| crystal | space group | system | theory | remark | result | measured |
|---|---|---|---|---|---|---|
| NiCa₄O₆ | R-3c | Ca vacancy (V_Ca), site 6a at 0 0 0.25, in equilibrium with the phases into which the crystal would decompose | r2SCAN with HSE06 band edges | further charges may be stable | defect formation energy at the valence band maximum (q = +2) 1.30 eV; defect formation energy at the valence band maximum (q = 0) 2.94 eV; defect formation energy at the valence band maximum (q = -1) 3.89 eV; defect formation energy at the valence band maximum (q = -2) 5.24 eV | - |
| GaMgCo₂Ir₂Ti₂ | P-4m2 | - | DFT (PBEsol) | - | incompressibility 202 GPa | - |
| CdYRbCl₆ | P-31c | - | r2SCAN+rVV10 shifted to the HSE06 gap | - | long-wavelength refractive index 1.67; optical permittivity ε_opt 2.78; index of refraction n for 589 nm light 1.69; birefringence in the long-wavelength limit 0.014; birefringence Δn at 589 nm 0.016; Abbe coefficient 40 | - |
| MoCoSr₂O₆ | P-1 | - | r2SCAN+U | - | average spin moment per Co atom including induced moments 3 μ_B | - |
| GaRu₅Mo₂B₂ | P4/mbm | - | DFT (r2SCAN) | - | Ga quadrupolar coupling magnitude 9.98 MHz; highest-frequency Ga NQR line 4.99 MHz; V_zz at the B nucleus 0.26 ×10²¹ V/m²; asymmetry parameter of the electric field gradient at B 0.56; B quadrupolar coupling magnitude 0.257 MHz; highest-frequency B NQR line 0.135 MHz | - |
| Li6CaCl8 | Fm-3m | - | DFT (r2SCAN) | - | hull distance 34 meV per atom; cohesive energy of the solid 3.63 eV per atom; mass density 2.13 g/cm^3 | - |
| Mn₃Tl₂F₈ | C2/m | - | r2SCAN+U | - | ΔH_f -2.61 eV per atom | - |
| AgPtPd₆ | P4/mmm | - | DFT (r2SCAN) | - | electronic density of states N(E_F) with SO coupling 1.21 per eV per atom | - |
| Rh₇Sr₂P₆ | P-42₁m | - | DFT (r2SCAN) | - | ρλ along the worst axis 61.1 ×10⁻¹⁶ Ω m² | - |
| Co₂PO₄Cl | C2/c | - | r2SCAN+U | - | V_zz at the P nucleus -2.45 ×10²¹ V/m²; asymmetry parameter of the electric field gradient at P 0.52; V_zz at the Cl nucleus 5.59 ×10²¹ V/m²; asymmetry parameter of the electric field gradient at Cl 0.46; Cl quadrupolar coupling magnitude 11.0 MHz; highest-frequency Cl NQR line 5.72 MHz | - |
| Ce₃K₃GeS₈ | R-3m | - | r2SCAN+rVV10 | - | spin polarization P of the electric current 99 % | - |
| V₂CuO₆ | P-1 | gap: HSE06, wavelength: 193, thickness: 500 | r2SCAN with independent particles and HSE06's gap, at long wavelengths | - | index of refraction n(λ → ∞) at the independent-particle level 2.09; Δn(ω→0) in the IPA 0.259 | - |
| ZrSeS/PtSeS van der Waals heterostructure | - | - | HSE06 with r2SCAN's spin-orbit shift | - | theoretical band gap of the bottom layer 2.11 eV; theoretical band gap of the top layer 1.38 eV | - |
| bcc W(111)/fluorite ThO₂(111) | - | - | r2SCAN+rVV10 | this method failed a lab check: work of separation | work of interfacial separation 1.55 J/m2 | - |
| Sc8CoCu2 | C2/m | - | DFT (r2SCAN) | - | magnetization 0.042 T; spin polarization at the Fermi level 56 % | - |
| NbTaAsSb | Pc | - | DFT (r2SCAN) | - | ΔH_f -0.34 eV per atom | - |
| Al₂Y | P6₃/mmc | - | DFT (r2SCAN) | - | ΔH_f -0.57 eV per atom | Al2Y (Fd-3m): formation enthalpy -160 kJ/mol (at 298 K, by high-temperature Calvet calorimetry) |
| Al₆ZnPdSr₂ | R-3 | In dopant on an Al site (In_Al), 1 in 24 | DFT (r2SCAN) | - | DOS near E_F (about ±0.4 eV) 0.260 states/eV per atom | - |
| ZnCuBaF₇ | P2₁/c | - | DFT (r2SCAN) | - | net spin moment 0.00 Bohr magnetons per atom | - |
| ScAg4 | I4/m | (121) surface, ending in ScAg4 over ScAg4 | DFT (r2SCAN) | - | surface energy per unit area 1.21 J/m2 | - |
| MoP2 | C2/m | - | DFT (r2SCAN) | - | elastic stiffness C46 38.3 GPa | - |
| Y₄Na₄Ba | I4/mmm | - | DFT (PBEsol) | - | ΔH_f 0.30 eV per atom | - |
| AlCeKS₄ | P2₁/m | - | r2SCAN+rVV10 | - | hull distance 78 meV per atom; cohesive energy of the solid 4.73 eV per atom; mass density 3.21 g/cm^3 | - |
| Hg₆MgTe₇ | R3m | -1.6% uniaxial strain along [0001] | DFT (r2SCAN) | - | mean transverse normal strain 0.460 % | - |
| Ca2AlTaO6 | P21/c | - | hybrid DFT (HSE06) | - | theoretical minimum direct energy gap 5.96 eV; theoretical E_gap with SO coupling 5.80 eV; theoretical direct gap E_g,dir with spin-orbit coupling included 5.89 eV | - |
| Rb3Sr2UO6 | C2/m | at 300 K | r2SCAN+U | - | κ_L 3.0 W m-1 K-1; lattice thermal conductivity without isotope scattering 3.0 W m-1 K-1; κ_lat (grain size 100 nm) 2.3 W m-1 K-1; phonon thermal diffusivity 1.5 mm²/s; heat capacity at constant volume (C_v) 1.96 MJ/(m³ K); specific-heat-weighted anharmonic phonon linewidth in percent of frequency 2.3 | - |
| CdSbO₂Cl | P2₁/m | - | r2SCAN shifted to the HSE06 gap | - | n (λ = 589 nm, E nearly ⊥ bc) 2.05; real part of the refractive index for E ∥ b at 589 nm 2.14; n at 589 nm along the indicatrix axis 9° from the crystallographic c axis 2.15 | - |
| MgSrBaAs₂ | Cmc2₁ | - | r2SCAN+rVV10 | - | m_h* along a 0.35 m_0; hole effective mass along [010] 1.6 m_0; m_h* (∥ c) 1.8 m_0 | - |
| Zr2Ni2Pd | P4/mbm | - | DFT (r2SCAN) | - | ε_1 at 633 nm 1.8; dielectric loss factor ε″ at 633 nm wavelength 20 | - |
| AuK₆H₂F₃ | C2/m | - | DFT (r2SCAN) | - | hull distance 70 meV per atom; cohesive energy of the solid 2.87 eV per atom; mass density 2.95 g/cm^3; formation enthalpy with spin-orbit coupling -1.536 eV per atom | - |
| Ta₂CN | Cmc2₁ | - | DFT (r2SCAN) | - | mass density 14.51 g/cm^3; mean distance to the closest neighbouring atom 2.233 angstrom; lattice parameter a 5.733 angstrom; b 5.978 angstrom; unit-cell edge length c 5.180 angstrom; avg. NN distance at the Ta site (6 neighbors) 2.244 angstrom | - |
| NbV₃O₂₀P₄ | I4 | - | r2SCAN+U | - | mass density 3.54 g/cm^3; formation energy with respect to competing phases 11 meV per atom | - |